With DFT-r2SCAN, we obtain for FePd$_5$Zn$_4$ (space group P4/mmm, No. 123) a theoretical band gap E$_g$ of 0.00 eV. Calculations on Zn4CdS3Te2 (space group P1) with DFT-HSE06 yield a theoretical band gap E$_g$ of 2.29 eV. With DFT-HSE06, we obtain for rock-salt MgO (+3% shear, axes [001] and [110]) a theoretical band gap E$_g$ of 6.39 eV. Measurements on unstrained MgO (Fm-3m) find a band gap of 7.7 eV (direct, optical). With DFT-HSE06, we obtain for Mg2La3Ga (space group Cmmm) a theoretical band gap E$_g$ of 0.00 eV. Calculations on Cs$_2$Rb$_2$CdP$_2$ (space group R$\bar{3}$m, No. 166) with DFT-HSE06 yield a theoretical band gap E$_g$ of 1.32 eV. With DFT-r2SCAN, we obtain for ZrNbO4 (space group Pmmm) (on the lattice of ZrTiO4) a theoretical band gap E$_g$ of 0.00 eV. With DFT-HSE06, we obtain for RbInW$_2$O$_8$ (space group P$\bar{3}$m1, No. 164) a theoretical band gap E$_g$ of 6.33 eV. Calculations on Ba$_3$Ta$_2$Se$_9$ (space group P2$_1$/c, No. 14) (using the r2SCAN-rVV10 relaxed structure) with DFT-HSE06 yield a theoretical band gap E$_g$ of 1.92 eV. Experiment gives it a band gap of 1.6 eV (monoclinic Ba3TM2Se9 type, powder, 298 K, UV-vis diffuse reflectance). Calculations on GaCr2VO6 (space group R3) with GW (G₀W₀@r2SCAN) yield a theoretical band gap E$_g$ of 1.78 eV. With DFT-HSE06, we obtain for C$_{20}$H$_{34}$N$_4$O$_8$Pd (space group P$\bar{1}$, No. 2) a theoretical band gap E$_g$ of 4.16 eV. Calculations on La$_3$PTe$_2$ (space group C2/c, No. 15) with DFT-HSE06 yield a theoretical band gap E$_g$ of 0.00 eV. Calculations on BaLaCrTiO6 (space group Pmma) with DFT-HSE06 yield a theoretical band gap E$_g$ of 2.48 eV. Calculations on LiNiPO4 (space group Cmcm) with DFT-HSE06 yield a theoretical band gap E$_g$ of 5.07 eV. Measurements on LiNiPO4 (Pnma) find an optical gap of 5.1 eV (powder, main absorption edge in diffuse reflectance). Calculations on CsHgInI6 (space group P312) with DFT-PBEsol yield a theoretical band gap E$_g$ of 1.70 eV. With DFT-HSE06, we obtain for the random-alloy phase of W$_{0.881}$Mo$_{0.119}$S$_2$ (space group P6$_3$/mmc, No. 194) a theoretical band gap E$_g$ of 1.56 eV. With DFT-HSE06, we obtain for MnS$_2$ (space group R$\bar{3}$m, No. 166) a theoretical band gap E$_g$ of 0.30 eV. In the lab, MnS2 (Pa-3) shows a band gap of 2.0 eV (approximate value quoted from Zhou et al.).